compound & space group & case & experimental value & functional & calculated VBM–CBM gap [eV] \\
\hline
alpha-cristobalite SiO2 & P43212 & - & SiO2 (quartz, P3121): band gap = 9.0 eV (approximate) & PBEsol & 5.55 \\
zinc-blende AlP & F-43m & - & band gap = 2.45 eV (zincblende, 298 K, indirect) & PBE & 1.59 \\
Mg2BaSb2 & P-3m1, trigonal & -0.8% (0001) biaxial strain & - & PBEsol & 0.79 \\
TlBe2BO3F2 & R32, rhombohedral & - & - & HSE06 & 5.58 \\
thortveitite-type magnesium pyrophosphate & - & -1.6% (001) biaxial strain & - & PBE0@PBE & 8.45 \\
UMnNS & P4/nmm, tetragonal & - & - & r²SCAN+rVV10 & 0.00 \\
metamunirite (sodium metavanadate) & - & - & NaVO3 (C2/c): band gap = 3.1 eV (powder, 295 K, diffuse reflectance) & DD-r²SCANH & 6.21 \\
antifluorite Rb2S & Fm-3m & -1.2% biaxial strain in the (110) plane & - & rSCAN & 2.41 \\